Calculated properties

| Crystal | Symmetry | Case | Method | Remark | Result | experiment |
|---|---|---|---|---|---|---|
| CGeSi3 | R3m | - | DFT (r2SCAN) | - | lowest optical phonon at the zone centre (negative if imaginary) 66.25 cm⁻¹ | - |
| Rh₂LaB₂C | No. 139 | - | DFT (r2SCAN) | - | interband ε2 (0.5 eV) 25; interband ε2 (0.75 eV) 26; interband ε2 (1 eV) 21; interband ε2 (1.25 eV) 19; interband ε2 (1.5 eV) 17; interband ε2 (2 eV) 18 | - |
| MoPO₄F | No. 12 | T = 600 K | r2SCAN+U | - | frequency below which heat is carried in 100 nm grains (50%) 84 cm-1; frequency below which heat is carried in 100 nm grains (90%) 343 cm-1 | - |
| KMnF₄·H₂O | No. 15 | - | r2SCAN+U | - | energy of formation -2.34 eV per atom | - |
| ZnPd₇Ca₂P₃ | No. 119 | - | DFT (r2SCAN) | - | mean interband ε2 from 800 to 2500 nm 39 | - |
| GaSe2 | P-1 | - | HSE06+SOC | - | undoped carriers of each sign (900 K) 3.8e+16 per cm³ | - |
| In₅BAs₄Sb₂ | No. 156 | - | r2SCAN+SOC | - | energy of formation -0.05 eV per atom | - |
| C₄H₅NO₄Te | No. 2 | - | DFT (LDA) | doubtful | hole mass (harmonic mean over directions) 4.732 m_e | - |
| CdTe | - | - | DFT (LDA) | - | bulk modulus 46 GPa | bulk modulus 43.7 GPa |
| P21/m Bi2In4S9(101) on C2/m As2Te3(100) | - | - | r2SCAN+rVV10 with HSE06 band edges | - | valence offset (film less substrate) -0.876 eV; conduction offset (film less substrate) 0.763 eV | - |
| GeSi5 | P2 | - | DFT (r2SCAN) | - | lattice constant a 5.477 Å; lattice constant b 5.477 Å; lattice constant c 8.659 Å | - |
| La6CoSn2 | P-62m | - | DFT (LDA) | doubtful: it includes the strain energy of another functional's geometry | energy of formation -0.39 eV per atom | - |
| Al₅NiMn₄ | No. 123 | - | DFT (r2SCAN) | - | plasma frequency 3.50 eV; rms Fermi velocity 4.14 ×10⁵ m/s; resistivity times mean free path 18.1 ×10⁻¹⁶ Ω m²; lowest plasma frequency 3.42 eV; highest plasma frequency 3.67 eV; resistivity times mean free path along best axis 16.8 ×10⁻¹⁶ Ω m² | - |
| SnYb₂Ge₂ | No. 127 | - | DFT (r2SCAN) | - | shear modulus 32.4 GPa; Young's modulus 82.1 GPa; Poisson ratio 0.27; density 8.74 g/cm³; hydrostatic bulk modulus 58.9 GPa; universal anisotropy index 0.53 | - |
| Cr₂CuSe₄ | No. 227 | - | DFT (r2SCAN) | - | shear modulus 31.1 GPa; Young's modulus 82.7 GPa; Poisson ratio 0.33; density 5.75 g/cm³; hydrostatic bulk modulus 80.2 GPa; universal anisotropy index 0.02 | density 5.818 g/cm³ (spinel, ceramic, X-ray density), bulk modulus 82 GPa (powder, 300 K, diamond-cell X-ray diffraction in helium) |
| SnPdNiLaAs | No. 129 | - | DFT (r2SCAN) | - | quadrupole coupling size (As) 64.3 MHz; highest NQR line (As) 32.2 MHz | - |